Simulation summary

wurtzite SZn, under an applied pressure of 5 GPa | PET-OMAD-S (machine-learned potential) | wavenumber of the lowest-lying optical phonon at the Brillouin zone centre (negative if imaginary): 62.90 cm⁻¹ | direction-averaged CLTE at 300 K: 3.997 ppm/°C | CTE perpendicular to c at 300 K: 1.569 ppm/°C | c-axis coefficient of thermal expansion (CTE) at 300 K: 8.855 ppm/°C | heat-capacity-weighted average of the mode Grüneisen parameters at 300 K: 0.582 | constant-pressure heat capacity (Cp) at 300 K: 44.28 J/(mol K); vs measured: SZn (sphalerite, F-43m) at ambient pressure: heat capacity = 46 J/(mol K); SZn (wurtzite 2H, P63mc) at ambient pressure: linear thermal expansion coefficient = 6.2 10⁻⁶/K (298 K, average coefficient); SZn (zincblende, F-43m) at ambient pressure: Grüneisen parameter = -0.14 (low-temperature limit, from thermal expansion)
hexagonal B2Ta | DFT-PBEsol | wavenumber of the lowest-lying optical phonon at the Brillouin zone centre (negative if imaginary): 414.0 cm⁻¹ | direction-averaged CLTE at 300 K: 6.188 ppm/°C | CTE perpendicular to c at 300 K: 3.337 ppm/°C | c-axis coefficient of thermal expansion (CTE) at 300 K: 11.89 ppm/°C | heat-capacity-weighted average of the mode Grüneisen parameters at 300 K: 1.937 | constant-pressure heat capacity (Cp) at 300 K: 50.52 J/(mol K); vs measured: linear thermal expansion coefficient = 8.4 10⁻⁶/K (293 to 1923 K), linear thermal expansion coefficient = 5.85 10⁻⁶/K (polycrystal, in the basal plane, 298 to 1023 K, high-temperature X-ray diffraction), linear thermal expansion coefficient = 7.14 10⁻⁶/K (along c, 300 to 1000 K, X-ray diffraction), heat capacity = 11.5 cal/(mol K)
ordered Cd0.5Hg0.5Te in #156 | DFT-PBEsol | wavenumber of the lowest-lying optical phonon at the Brillouin zone centre (negative if imaginary): 21.48 cm⁻¹ | CTE perpendicular to c at 300 K: 4.401 ppm/°C | c-axis coefficient of thermal expansion (CTE) at 300 K: 5.711 ppm/°C | heat-capacity-weighted average of the mode Grüneisen parameters at 300 K: 0.509 | constant-pressure heat capacity (Cp) at 300 K: 48.96 J/(mol K) | standard entropy at 298.15 K: 101.34 J/(mol K)
WMo2 in I4/mmm | DFT-PBEsol | wavenumber of the lowest-lying optical phonon at the Brillouin zone centre (negative if imaginary): 162.3 cm⁻¹ | direction-averaged CLTE at 300 K: 4.796 ppm/°C | CTE perpendicular to c at 300 K: 4.778 ppm/°C | c-axis coefficient of thermal expansion (CTE) at 300 K: 4.832 ppm/°C | heat-capacity-weighted average of the mode Grüneisen parameters at 300 K: 1.676 | constant-pressure heat capacity (Cp) at 300 K: 71.55 J/(mol K)
NbFeSb in F-43m | PET-OMAD-S (machine-learned potential) | wavenumber of the lowest-lying optical phonon at the Brillouin zone centre (negative if imaginary): 203.1 cm⁻¹ | direction-averaged CLTE at 300 K: 8.914 ppm/°C | heat-capacity-weighted average of the mode Grüneisen parameters at 300 K: 1.894 | constant-pressure heat capacity (Cp) at 300 K: 70.11 J/(mol K) | standard entropy at 298.15 K: 87.69 J/(mol K); vs measured: linear thermal expansion coefficient = 8 10⁻⁶/K (powder, 300 to 1073 K, high-temperature XRD in He)
epsilon-TiH2 in I4/mmm, at 12 GPa | DFT-PBEsol | wavenumber of the lowest-lying optical phonon at the Brillouin zone centre (negative if imaginary): 1256 cm⁻¹ | direction-averaged CLTE at 300 K: 3.913 ppm/°C | heat-capacity-weighted average of the mode Grüneisen parameters at 300 K: 1.027 | constant-pressure heat capacity (Cp) at 300 K: 25.968 J/(mol K) | standard entropy at 298.15 K: 25.029 J/(mol K); vs measured: TiH2 (Fm-3m) at ambient pressure: linear thermal expansion coefficient = 12.53 10⁻⁶/K (powder, 303 to 673 K, in-situ EXAFS); TiH2 (I4/mmm) at ambient pressure: heat capacity = 30.12 J/(mol K) (295 K, quoted literature value), standard entropy = 29.7 J/(mol K) (298.15 K)
ordered Cd0.5Mg0.5Se in #160 | DFT-PBEsol | wavenumber of the lowest-lying optical phonon at the Brillouin zone centre (negative if imaginary): 42.39 cm⁻¹ | direction-averaged CLTE at 300 K: 4.479 ppm/°C | heat-capacity-weighted average of the mode Grüneisen parameters at 300 K: 0.465 | constant-pressure heat capacity (Cp) at 300 K: 47.18 J/(mol K) | standard entropy at 298.15 K: 75.66 J/(mol K)
TaAs2 in I4/mmm | DFT-PBEsol | wavenumber of the lowest-lying optical phonon at the Brillouin zone centre (negative if imaginary): 166.1 cm⁻¹ | direction-averaged CLTE at 300 K: 10.90 ppm/°C | CTE perpendicular to c at 300 K: 10.71 ppm/°C | c-axis coefficient of thermal expansion (CTE) at 300 K: 11.27 ppm/°C | heat-capacity-weighted average of the mode Grüneisen parameters at 300 K: 2.138 | constant-pressure heat capacity (Cp) at 300 K: 73.83 J/(mol K)
hexagonal close-packed Y | DFT-PBEsol | wavenumber of the lowest-lying optical phonon at the Brillouin zone centre (negative if imaginary): 89.50 cm⁻¹ | direction-averaged CLTE at 300 K: 7.146 ppm/°C | heat-capacity-weighted average of the mode Grüneisen parameters at 300 K: 0.665 | constant-pressure heat capacity (Cp) at 300 K: 25.75 J/(mol K) | standard entropy at 298.15 K: 44.48 J/(mol K); vs measured: linear thermal expansion coefficient = 10.6 10⁻⁶/K (polycrystal, 295 K, CRC Handbook value), Grüneisen parameter = 0.89, heat capacity = 26.5 J/(mol K) (298.15 K, evaluated compilation), standard entropy = 44.4 J/(mol K) (α, 298 K)
BaSe3 in #113 | PET-OMAD-S (machine-learned potential) | wavenumber of the lowest-lying optical phonon at the Brillouin zone centre (negative if imaginary): 57.44 cm⁻¹ | direction-averaged CLTE at 300 K: 24.01 ppm/°C | heat-capacity-weighted average of the mode Grüneisen parameters at 300 K: 1.660 | constant-pressure heat capacity (Cp) at 300 K: 100.28 J/(mol K) | standard entropy at 298.15 K: 174.92 J/(mol K)
wurtzite InSb, B4-type starting model | DFT-PBEsol | wavenumber of the lowest-lying optical phonon at the Brillouin zone centre (negative if imaginary): 28.36 cm⁻¹ | direction-averaged CLTE at 300 K: 4.763 ppm/°C | CTE perpendicular to c at 300 K: 4.360 ppm/°C | c-axis coefficient of thermal expansion (CTE) at 300 K: 5.571 ppm/°C | heat-capacity-weighted average of the mode Grüneisen parameters at 300 K: 0.524 | constant-pressure heat capacity (Cp) at 300 K: 48.48 J/(mol K); vs measured: InSb (F-43m): linear thermal expansion coefficient = 5.37 10⁻⁶/K (295 K), linear thermal expansion coefficient = 4.9 10⁻⁶/K (293 to 333 K), Grüneisen parameter = 0.8, heat capacity = 49.6 J/(mol K) (300 K, listed as cv); InSb (zincblende, F-43m): linear thermal expansion coefficient = 4.9 10⁻⁶/K (300 K)
purple plague (AuAl2) in Fm-3m | DFT-PBEsol | wavenumber of the lowest-lying optical phonon at the Brillouin zone centre (negative if imaginary): 229.1 cm⁻¹ | direction-averaged CLTE at 300 K: 10.18 ppm/°C | heat-capacity-weighted average of the mode Grüneisen parameters at 300 K: 1.663 | constant-pressure heat capacity (Cp) at 300 K: 70.08 J/(mol K) | standard entropy at 298.15 K: 90.33 J/(mol K)
C2WZr in #187 | DFT-PBEsol | wavenumber of the lowest-lying optical phonon at the Brillouin zone centre (negative if imaginary): 166.0 cm⁻¹ | direction-averaged CLTE at 300 K: 4.850 ppm/°C | CTE perpendicular to c at 300 K: 4.494 ppm/°C | c-axis coefficient of thermal expansion (CTE) at 300 K: 5.563 ppm/°C | heat-capacity-weighted average of the mode Grüneisen parameters at 300 K: 1.675 | constant-pressure heat capacity (Cp) at 300 K: 72.88 J/(mol K)
Bi2BrLuO4 in #123 | DFT-PBEsol | wavenumber of the lowest-lying optical phonon at the Brillouin zone centre (negative if imaginary): 58.60 cm⁻¹ | direction-averaged CLTE at 300 K: 14.46 ppm/°C | heat-capacity-weighted average of the mode Grüneisen parameters at 300 K: 1.383 | constant-pressure heat capacity (Cp) at 300 K: 174.48 J/(mol K) | standard entropy at 298.15 K: 229.60 J/(mol K)
delafossite CuLaO2 in #166 | DFT-PBEsol | wavenumber of the lowest-lying optical phonon at the Brillouin zone centre (negative if imaginary): 112.8 cm⁻¹ | direction-averaged CLTE at 300 K: 2.566 ppm/°C | heat-capacity-weighted average of the mode Grüneisen parameters at 300 K: 0.426 | constant-pressure heat capacity (Cp) at 300 K: 84.08 J/(mol K) | standard entropy at 298.15 K: 110.40 J/(mol K)
Cd2MgTe3 in #156 | DFT-PBEsol | wavenumber of the lowest-lying optical phonon at the Brillouin zone centre (negative if imaginary): 26.08 cm⁻¹ | direction-averaged CLTE at 300 K: 4.385 ppm/°C | heat-capacity-weighted average of the mode Grüneisen parameters at 300 K: 0.443 | constant-pressure heat capacity (Cp) at 300 K: 144.60 J/(mol K) | standard entropy at 298.15 K: 268.26 J/(mol K)
SiW in #187 | PET-OMAD-S (machine-learned potential) | wavenumber of the lowest-lying optical phonon at the Brillouin zone centre (negative if imaginary): 350.4 cm⁻¹ | direction-averaged CLTE at 300 K: 10.83 ppm/°C | CTE perpendicular to c at 300 K: 23.19 ppm/°C | c-axis coefficient of thermal expansion (CTE) at 300 K: -13.89 ppm/°C | heat-capacity-weighted average of the mode Grüneisen parameters at 300 K: 2.676 | constant-pressure heat capacity (Cp) at 300 K: 44.68 J/(mol K)
AlAs3B2 in #119 | DFT-PBEsol | wavenumber of the lowest-lying optical phonon at the Brillouin zone centre (negative if imaginary): 98.05 cm⁻¹ | direction-averaged CLTE at 300 K: 4.407 ppm/°C | CTE perpendicular to c at 300 K: 4.057 ppm/°C | c-axis coefficient of thermal expansion (CTE) at 300 K: 5.108 ppm/°C | heat-capacity-weighted average of the mode Grüneisen parameters at 300 K: 0.731 | constant-pressure heat capacity (Cp) at 300 K: 116.76 J/(mol K)
NaPZn in #129 | DFT-PBEsol | wavenumber of the lowest-lying optical phonon at the Brillouin zone centre (negative if imaginary): 113.7 cm⁻¹ | direction-averaged CLTE at 300 K: 20.68 ppm/°C | CTE perpendicular to c at 300 K: 20.13 ppm/°C | c-axis coefficient of thermal expansion (CTE) at 300 K: 21.77 ppm/°C | heat-capacity-weighted average of the mode Grüneisen parameters at 300 K: 1.424 | constant-pressure heat capacity (Cp) at 300 K: 71.85 J/(mol K)
ScGaN2 in R-3m | DFT-PBEsol | wavenumber of the lowest-lying optical phonon at the Brillouin zone centre (negative if imaginary): 134.7 cm⁻¹ | direction-averaged CLTE at 300 K: 9.786 ppm/°C | CTE perpendicular to c at 300 K: 9.351 ppm/°C | c-axis coefficient of thermal expansion (CTE) at 300 K: 10.66 ppm/°C | heat-capacity-weighted average of the mode Grüneisen parameters at 300 K: 2.053 | constant-pressure heat capacity (Cp) at 300 K: 79.12 J/(mol K)
ordered InP0.75As0.25 in #115 | PET-OMAD-S (machine-learned potential) | wavenumber of the lowest-lying optical phonon at the Brillouin zone centre (negative if imaginary): 51.66 cm⁻¹ | direction-averaged CLTE at 300 K: 4.540 ppm/°C | heat-capacity-weighted average of the mode Grüneisen parameters at 300 K: 0.583 | constant-pressure heat capacity (Cp) at 300 K: 45.96 J/(mol K) | standard entropy at 298.15 K: 67.72 J/(mol K)
hexagonal Na3Sb in P63/mmc | DFT-PBEsol | wavenumber of the lowest-lying optical phonon at the Brillouin zone centre (negative if imaginary): 45.07 cm⁻¹ | direction-averaged CLTE at 300 K: 26.69 ppm/°C | CTE perpendicular to c at 300 K: 31.34 ppm/°C | c-axis coefficient of thermal expansion (CTE) at 300 K: 17.39 ppm/°C | heat-capacity-weighted average of the mode Grüneisen parameters at 300 K: 1.175 | constant-pressure heat capacity (Cp) at 300 K: 99.44 J/(mol K)
Al3As2Sb in #119 | PET-OMAD-S (machine-learned potential) | wavenumber of the lowest-lying optical phonon at the Brillouin zone centre (negative if imaginary): 69.18 cm⁻¹ | direction-averaged CLTE at 300 K: 3.269 ppm/°C | heat-capacity-weighted average of the mode Grüneisen parameters at 300 K: 0.394 | constant-pressure heat capacity (Cp) at 300 K: 134.64 J/(mol K) | standard entropy at 298.15 K: 180.24 J/(mol K)
HgMgSeTe in #25 | DFT-PBEsol | wavenumber of the lowest-lying optical phonon at the Brillouin zone centre (negative if imaginary): 27.52 cm⁻¹ | direction-averaged CLTE at 300 K: 3.126 ppm/°C | heat-capacity-weighted average of the mode Grüneisen parameters at 300 K: 0.310 | constant-pressure heat capacity (Cp) at 300 K: 95.48 J/(mol K) | standard entropy at 298.15 K: 176.88 J/(mol K)
otavite (CdCO3) in R-3c | PET-OMAD-S (machine-learned potential) | wavenumber of the lowest-lying optical phonon at the Brillouin zone centre (negative if imaginary): 89.21 cm⁻¹ | direction-averaged CLTE at 300 K: 10.27 ppm/°C | heat-capacity-weighted average of the mode Grüneisen parameters at 300 K: 1.210 | constant-pressure heat capacity (Cp) at 300 K: 82.25 J/(mol K) | standard entropy at 298.15 K: 97.90 J/(mol K); vs measured: linear thermal expansion coefficient = 19 10⁻⁶/K (along c), heat capacity = 82 J/(mol K) (298 K), standard entropy = 105 J/(mol K) (298 K)
cubic BaF2 in Fm-3m, at 4 GPa | DFT-PBEsol | wavenumber of the lowest-lying optical phonon at the Brillouin zone centre (negative if imaginary): 211.2 cm⁻¹ | direction-averaged CLTE at 300 K: 12.51 ppm/°C | heat-capacity-weighted average of the mode Grüneisen parameters at 300 K: 1.456 | constant-pressure heat capacity (Cp) at 300 K: 69.81 J/(mol K) | standard entropy at 298.15 K: 89.37 J/(mol K); vs measured: BaF2 (Fm-3m) at ambient pressure: Grüneisen parameter = 1.61 (from thermal expansion, bulk modulus and specific heat, thermoelastic data), heat capacity = 71.1 J/(mol K) (300.7 K), standard entropy = 96.4 J/(mol K) (298 K)
AgMo3 in #221 | PET-OMAD-S (machine-learned potential) | wavenumber of the lowest-lying optical phonon at the Brillouin zone centre (negative if imaginary): 133.8 cm⁻¹ | direction-averaged CLTE at 300 K: 10.13 ppm/°C | heat-capacity-weighted average of the mode Grüneisen parameters at 300 K: 2.755 | constant-pressure heat capacity (Cp) at 300 K: 96.68 J/(mol K) | standard entropy at 298.15 K: 133.00 J/(mol K)
KLaO2 in #166 | DFT-PBEsol | wavenumber of the lowest-lying optical phonon at the Brillouin zone centre (negative if imaginary): 88.81 cm⁻¹ | direction-averaged CLTE at 300 K: 14.22 ppm/°C | CTE perpendicular to c at 300 K: 9.316 ppm/°C | c-axis coefficient of thermal expansion (CTE) at 300 K: 24.04 ppm/°C | heat-capacity-weighted average of the mode Grüneisen parameters at 300 K: 1.409 | constant-pressure heat capacity (Cp) at 300 K: 91.56 J/(mol K)
ordered In0.25Al0.75Sb in #215 | PET-OMAD-S (machine-learned potential) | wavenumber of the lowest-lying optical phonon at the Brillouin zone centre (negative if imaginary): 50.56 cm⁻¹ | direction-averaged CLTE at 300 K: 8.248 ppm/°C | heat-capacity-weighted average of the mode Grüneisen parameters at 300 K: 0.943 | constant-pressure heat capacity (Cp) at 300 K: 46.62 J/(mol K) | standard entropy at 298.15 K: 71.38 J/(mol K)
SeSiTi in #129 | DFT-PBEsol | wavenumber of the lowest-lying optical phonon at the Brillouin zone centre (negative if imaginary): 140.3 cm⁻¹ | direction-averaged CLTE at 300 K: 9.823 ppm/°C | CTE perpendicular to c at 300 K: 6.908 ppm/°C | c-axis coefficient of thermal expansion (CTE) at 300 K: 15.65 ppm/°C | heat-capacity-weighted average of the mode Grüneisen parameters at 300 K: 1.584 | constant-pressure heat capacity (Cp) at 300 K: 66.99 J/(mol K)
HfOSi in #129 | DFT-PBEsol | wavenumber of the lowest-lying optical phonon at the Brillouin zone centre (negative if imaginary): 107.6 cm⁻¹ | direction-averaged CLTE at 300 K: 11.33 ppm/°C | CTE perpendicular to c at 300 K: 13.76 ppm/°C | c-axis coefficient of thermal expansion (CTE) at 300 K: 6.473 ppm/°C | heat-capacity-weighted average of the mode Grüneisen parameters at 300 K: 2.344 | constant-pressure heat capacity (Cp) at 300 K: 64.62 J/(mol K)
ilmenite-type MgGeO3 in R-3 | PET-OMAD-S (machine-learned potential) | wavenumber of the lowest-lying optical phonon at the Brillouin zone centre (negative if imaginary): 194.3 cm⁻¹ | direction-averaged CLTE at 300 K: 7.323 ppm/°C | CTE perpendicular to c at 300 K: 7.522 ppm/°C | c-axis coefficient of thermal expansion (CTE) at 300 K: 6.926 ppm/°C | heat-capacity-weighted average of the mode Grüneisen parameters at 300 K: 1.231 | constant-pressure heat capacity (Cp) at 300 K: 90.75 J/(mol K); vs measured: linear thermal expansion coefficient = 7.77 10⁻⁶/K (333 K, X-ray powder diffraction), linear thermal expansion coefficient = 6.84 10⁻⁶/K (in the basal plane, 315 K, X-ray powder diffraction)